Computed values

PET-OMAD-S (machine-learned potential) gives tetragonal InBP₂ (P4̄m2) an isotropically averaged linear thermal expansion coefficient (TEC) at 300 K of 3.608 ppm/°C, a Gruneisen gamma at 300 K of 0.565, a Cp(300 K) of 80.12 J/(mol K) and a S(298.15 K) of 88.00 J/(mol K).
In experiments on NaI (Fm-3m), the linear thermal expansion coefficient is 45 10⁻⁶/K (295 K, compiled room-temperature measurements), the Grüneisen parameter is 1.715 (rock salt, single crystal, 295 K, thermodynamic), the heat capacity is 52.09 J/(mol K) (298 K) and the standard entropy is 98.53 J/(mol K) (298 K). DFT-PBE predicts that B1 NaI has an isotropically averaged linear thermal expansion coefficient (TEC) at 300 K of 48.06 ppm/°C, a Gruneisen gamma at 300 K of 1.891, a Cp(300 K) of 53.10 J/(mol K) and a S(298.15 K) of 100.64 J/(mol K).
PET-OMAD-S (machine-learned potential) gives In2SbP (P-4m2) an isotropically averaged linear thermal expansion coefficient (TEC) at 300 K of 5.898 ppm/°C, a Gruneisen gamma at 300 K of 0.691, a Cp(300 K) of 94.44 J/(mol K) and a S(298.15 K) of 154.56 J/(mol K).
DFT-PBEsol gives cubic Hf₃TiNi₄Sn₄ (P4̄3m) an isotropically averaged linear thermal expansion coefficient (TEC) at 300 K of 8.093 ppm/°C, a Gruneisen gamma at 300 K of 1.564, a Cp(300 K) of 284.5 J/(mol K) and a S(298.15 K) of 384.6 J/(mol K).
DFT-PBEsol gives monoclinic ordered CdSe₀.₇₅S₀.₂₅ (Cm) an isotropically averaged linear thermal expansion coefficient (TEC) at 300 K of 2.855 ppm/°C, a Gruneisen gamma at 300 K of 0.321, a Cp(300 K) of 47.74 J/(mol K) and a S(298.15 K) of 83.40 J/(mol K).
In the lab, HfB2 (P6/mmm) shows a linear thermal expansion coefficient of 6.3 10⁻⁶/K (300 to 1300 K), a heat capacity of 49.45 J/(mol K) (AlB2 type) and a standard entropy of 10.2 cal/(mol K) (298 K). DFT-PBEsol gives AlB2-type HfB2 (P6/mmm) an isotropically averaged linear thermal expansion coefficient (TEC) at 300 K of 4.682 ppm/°C, a Gruneisen gamma at 300 K of 1.364, a Cp(300 K) of 48.30 J/(mol K) and a S(298.15 K) of 41.34 J/(mol K).
In experiments on PbS (Fm-3m) at ambient pressure, the Grüneisen parameter is 2.5 (powder, 300 K, thermodynamic) and the heat capacity is 49.5 J/(mol K) (298.15 K, evaluated compilation). In experiments on PbS (cubic, Fm-3m) at ambient pressure, the linear thermal expansion coefficient is 19 10⁻⁶/K (single crystal) and the standard entropy is 91.3 J/(mol K) (298 K). DFT (LDA) gives galena (PbS) (Fm3̄m) (under an applied pressure of 1 GPa) an isotropically averaged linear thermal expansion coefficient (TEC) at 300 K of 14.52 ppm/°C, a Gruneisen gamma at 300 K of 1.872, a Cp(300 K) of 49.24 J/(mol K) and a S(298.15 K) of 85.18 J/(mol K).
PET-OMAD-S (machine-learned potential) predicts that B2 YMg has an isotropically averaged linear thermal expansion coefficient (TEC) at 300 K of 15.63 ppm/°C, a Gruneisen gamma at 300 K of 1.283, a Cp(300 K) of 48.44 J/(mol K) and a S(298.15 K) of 73.60 J/(mol K).
DFT-PBEsol gives cubic NiBe (Pm3̄m) an isotropically averaged linear thermal expansion coefficient (TEC) at 300 K of 9.895 ppm/°C, a Gruneisen gamma at 300 K of 1.544, a Cp(300 K) of 39.90 J/(mol K) and a S(298.15 K) of 36.24 J/(mol K).
DFT-PBEsol gives monoclinic ordered CdSe₀.₂₅S₀.₇₅ (Cm) an isotropically averaged linear thermal expansion coefficient (TEC) at 300 K of 2.936 ppm/°C, a Gruneisen gamma at 300 K of 0.342, a Cp(300 K) of 46.84 J/(mol K) and a S(298.15 K) of 76.52 J/(mol K).
In the lab, NbC (B1, Fm-3m) at ambient pressure shows a heat capacity of 36.8 J/(mol K). In the lab, NbC (Fm-3m) at ambient pressure shows a linear thermal expansion coefficient of 6.65 10⁻⁶/K (293 to 1373 K) and a standard entropy of 35.4 J/(mol K) (298 K). DFT (LDA) predicts that rock-salt NbC (Fm-3m) (at 6 GPa) has an isotropically averaged linear thermal expansion coefficient (TEC) at 300 K of 4.820 ppm/°C, a Gruneisen gamma at 300 K of 1.835, a Cp(300 K) of 36.60 J/(mol K) and a S(298.15 K) of 33.32 J/(mol K).
Experimentally, LiBr (Fm-3m) has a linear thermal expansion coefficient of 49 10⁻⁶/K (273 K), a Grüneisen parameter of 1.88 (NaCl structure, 298 K, thermal expansion data), a heat capacity of 49.059 J/(mol K) (298.15 K, from polynomial fit to data) and a standard entropy of 74.3 J/(mol K) (298 K). DFT-PBEsol gives rock-salt LiBr (Fm-3m) an isotropically averaged linear thermal expansion coefficient (TEC) at 300 K of 43.62 ppm/°C, a Gruneisen gamma at 300 K of 1.918, a Cp(300 K) of 50.66 J/(mol K) and a S(298.15 K) of 71.96 J/(mol K).
PET-OMAD-S (machine-learned potential) predicts that SnGe (F-43m) has an isotropically averaged linear thermal expansion coefficient (TEC) at 300 K of 6.807 ppm/°C, a Gruneisen gamma at 300 K of 0.725, a Cp(300 K) of 47.74 J/(mol K) and a S(298.15 K) of 79.08 J/(mol K).
DFT-PBEsol predicts that cubic ordered ZnSe₀.₇₅S₀.₂₅ (P4̄3m) has an isotropically averaged linear thermal expansion coefficient (TEC) at 300 K of 7.028 ppm/°C, a Gruneisen gamma at 300 K of 0.802, a Cp(300 K) of 47.00 J/(mol K) and a S(298.15 K) of 68.94 J/(mol K).
DFT-PBEsol predicts that cubic Ti₄Fe₃Re (Im3̄m) has an isotropically averaged linear thermal expansion coefficient (TEC) at 300 K of 7.096 ppm/°C, a Gruneisen gamma at 300 K of 1.587, a Cp(300 K) of 184.24 J/(mol K) and a S(298.15 K) of 204.88 J/(mol K).
In experiments on MgAg (Pm-3m), the linear thermal expansion coefficient is 21 10⁻⁶/K (293 K) and the heat capacity is 50.2 J/(mol K) (298 K). DFT-PBEsol gives B2 MgAg (Pm-3m) an isotropically averaged linear thermal expansion coefficient (TEC) at 300 K of 20.42 ppm/°C, a Gruneisen gamma at 300 K of 2.001, a Cp(300 K) of 49.40 J/(mol K) and a S(298.15 K) of 75.62 J/(mol K).
PET-OMAD-S (machine-learned potential) predicts that NaCl-type ScAs (under an applied pressure of 10 GPa) has an isotropically averaged linear thermal expansion coefficient (TEC) at 300 K of 8.700 ppm/°C, a Gruneisen gamma at 300 K of 1.601, a Cp(300 K) of 45.80 J/(mol K) and a S(298.15 K) of 53.48 J/(mol K).
Experimentally, CaO (Fm-3m) has a linear thermal expansion coefficient of 12.6 10⁻⁶/K (294 to 811 K), a Grüneisen parameter of 1.35 (300 K), a heat capacity of 42.8 J/(mol K) (lime, 298 K) and a standard entropy of 9.5 cal/(mol K) (298 K, heat capacity measurements). DFT-PBEsol gives rock-salt CaO (Fm-3m) an isotropically averaged linear thermal expansion coefficient (TEC) at 300 K of 11.82 ppm/°C, a Gruneisen gamma at 300 K of 1.599, a Cp(300 K) of 42.86 J/(mol K) and a S(298.15 K) of 40.08 J/(mol K).
DFT-PBEsol predicts that NaCl-type SrSe has an isotropically averaged linear thermal expansion coefficient (TEC) at 300 K of 14.39 ppm/°C, a Gruneisen gamma at 300 K of 1.455, a Cp(300 K) of 49.40 J/(mol K) and a S(298.15 K) of 81.18 J/(mol K).
DFT-PBE predicts that cubic Al₃BN₄ (P4̄3m) has an isotropically averaged linear thermal expansion coefficient (TEC) at 300 K of 3.757 ppm/°C, a Gruneisen gamma at 300 K of 0.979, a Cp(300 K) of 116.48 J/(mol K) and a S(298.15 K) of 72.848 J/(mol K).
As measured, Ta (Im-3m) at ambient pressure has a linear thermal expansion coefficient of 6.58 10⁻⁶/K (273 to 373 K), a Grüneisen parameter of 1.75 (293 K, from expansion) and a standard entropy of 41.5 J/(mol K) (298.15 K, evaluated compilation). As measured, Ta (bcc, Im-3m) at ambient pressure has a heat capacity of 25.3 J/(mol K) (298 K). PET-OMAD-S (machine-learned potential) predicts that Ta (Im-3m) (at 12 GPa) has an isotropically averaged linear thermal expansion coefficient (TEC) at 300 K of 6.999 ppm/°C, a Gruneisen gamma at 300 K of 1.911, a Cp(300 K) of 24.46 J/(mol K) and a S(298.15 K) of 40.38 J/(mol K).
DFT-PBEsol gives B2 LiAg an isotropically averaged linear thermal expansion coefficient (TEC) at 300 K of 31.97 ppm/°C, a Gruneisen gamma at 300 K of 1.940, a Cp(300 K) of 47.40 J/(mol K) and a S(298.15 K) of 67.46 J/(mol K).
As measured, Al (Fm-3m) at ambient pressure has a linear thermal expansion coefficient of 23 10⁻⁶/K (293 K, selected literature value), a Grüneisen parameter of 2.17 (298 K, from thermal expansion data) and a standard entropy of 28.41 J/(mol K) (298.15 K). As measured, Al (fcc, Fm-3m) at ambient pressure has a heat capacity of 24.3 J/(mol K) (298 K). PET-OMAD-S (machine-learned potential) gives fcc Al (under an applied pressure of 3 GPa) an isotropically averaged linear thermal expansion coefficient (TEC) at 300 K of 17.00 ppm/°C, a Gruneisen gamma at 300 K of 1.944, a Cp(300 K) of 23.10 J/(mol K) and a S(298.15 K) of 24.86 J/(mol K).
When C (diamond, Fd-3m) at ambient pressure is measured, the linear thermal expansion coefficient is 1 10⁻⁶/K (below 500 C), the Grüneisen parameter is 1.1 (298 K, from expansion), the heat capacity is 6.23 J/(mol K) (298 K) and the standard entropy is 0.568 cal/(mol K) (298 K). PET-OMAD-S (machine-learned potential) gives cubic C (Fd3̄m) (under an applied pressure of 6 GPa) an isotropically averaged linear thermal expansion coefficient (TEC) at 300 K of 1.273 ppm/°C, a Gruneisen gamma at 300 K of 0.897, a Cp(300 K) of 6.370 J/(mol K) and a S(298.15 K) of 2.441 J/(mol K).
In experiments on Na (Im-3m), the linear thermal expansion coefficient is 72 10⁻⁶/K (bcc, 298 K), the Grüneisen parameter is 1.25 (bcc), the heat capacity is 28.41 J/(mol K) (298 K) and the standard entropy is 12.2 cal/(mol K) (298 K, heat capacity integration). DFT-PBEsol predicts that body-centered cubic Na (bcc starting configuration) (remark: doubtful) has an isotropically averaged linear thermal expansion coefficient (TEC) at 300 K of 55.67 ppm/°C, a Gruneisen gamma at 300 K of 1.225, a Cp(300 K) of 26.37 J/(mol K) and a S(298.15 K) of 48.44 J/(mol K).
DFT-PBEsol gives trigonal Mg₃LuSc₂ (P3̄m1) an isotropically averaged linear thermal expansion coefficient (TEC) at 300 K of 14.11 ppm/°C, a Gruneisen gamma at 300 K of 1.238, a Cp(300 K) of 147.84 J/(mol K) and a S(298.15 K) of 210.18 J/(mol K).
When BAs (F-43m) is measured, the linear thermal expansion coefficient is 4.2 10⁻⁶/K (cubic), the Grüneisen parameter is 0.82 (295 K, from measured expansion), the heat capacity is 32.382 J/(mol K) (298.15 K) and the standard entropy is 31.5 J/(mol K) (298 K). DFT-PBEsol predicts that cubic BAs (F4̄3m) has an isotropically averaged linear thermal expansion coefficient (TEC) at 300 K of 3.927 ppm/°C, a Gruneisen gamma at 300 K of 0.796, a Cp(300 K) of 34.38 J/(mol K) and a S(298.15 K) of 31.68 J/(mol K).
PET-OMAD-S (machine-learned potential) predicts that La4SbP3 (Pm-3m) has an isotropically averaged linear thermal expansion coefficient (TEC) at 300 K of 11.68 ppm/°C, a Gruneisen gamma at 300 K of 1.860, a Cp(300 K) of 197.28 J/(mol K) and a S(298.15 K) of 345.60 J/(mol K).
Measurements on AgCl (Fm-3m) find a linear thermal expansion coefficient of 30.01 10⁻⁶/K (298 K), a Grüneisen parameter of 2.08 (rock salt, 300 K), a heat capacity of 50.8 J/(mol K) (face centered cubic) and a standard entropy of 22.97 cal/(mol K) (298 K, low-temperature calorimetry). DFT-PBEsol gives rock-salt AgCl an isotropically averaged linear thermal expansion coefficient (TEC) at 300 K of 27.33 ppm/°C, a Gruneisen gamma at 300 K of 2.334, a Cp(300 K) of 51.50 J/(mol K) and a S(298.15 K) of 95.20 J/(mol K).
Experiment gives CdS (P63mc) a Grüneisen parameter of 0.61 (298 K), a heat capacity of 47.3 J/(mol K) (298 K) and a standard entropy of 72.2 J/(mol K) (298.15 K, evaluated table of thermochemical data). Experiment gives CdS (hexagonal, P63mc) a linear thermal expansion coefficient of 4 10⁻⁶/K (300 K). DFT-PBEsol gives zinc-blende CdS (F4̄3m) an isotropically averaged linear thermal expansion coefficient (TEC) at 300 K of 3.629 ppm/°C, a Gruneisen gamma at 300 K of 0.432, a Cp(300 K) of 46.36 J/(mol K) and a S(298.15 K) of 72.80 J/(mol K).
When LiF (Fm-3m) at ambient pressure is measured, the linear thermal expansion coefficient is 35 10⁻⁶/K, the Grüneisen parameter is 1.6 (298 K, thermodynamic Grüneisen parameter) and the heat capacity is 42 J/(mol K) (single crystal, at 273 or 293 K). When LiF (cubic, Fm-3m) at ambient pressure is measured, the standard entropy is 35.9 J/(mol K) (298 K). DFT-PBEsol gives cubic LiF (Fm3̄m) (under an applied pressure of 5 GPa) an isotropically averaged linear thermal expansion coefficient (TEC) at 300 K of 22.73 ppm/°C, a Gruneisen gamma at 300 K of 1.524, a Cp(300 K) of 39.94 J/(mol K) and a S(298.15 K) of 31.26 J/(mol K).
Experimentally, ScN (Fm-3m) has a linear thermal expansion coefficient of 8.4 10⁻⁶/K (face-centred cubic, 293 to 1343 K), a heat capacity of 37 J/(mol K) and a standard entropy of 29.7 J/(mol K) (298.15 K). PET-OMAD-S (machine-learned potential) gives rock-salt ScN an isotropically averaged linear thermal expansion coefficient (TEC) at 300 K of 7.953 ppm/°C, a Gruneisen gamma at 300 K of 1.651, a Cp(300 K) of 37.84 J/(mol K) and a S(298.15 K) of 29.60 J/(mol K).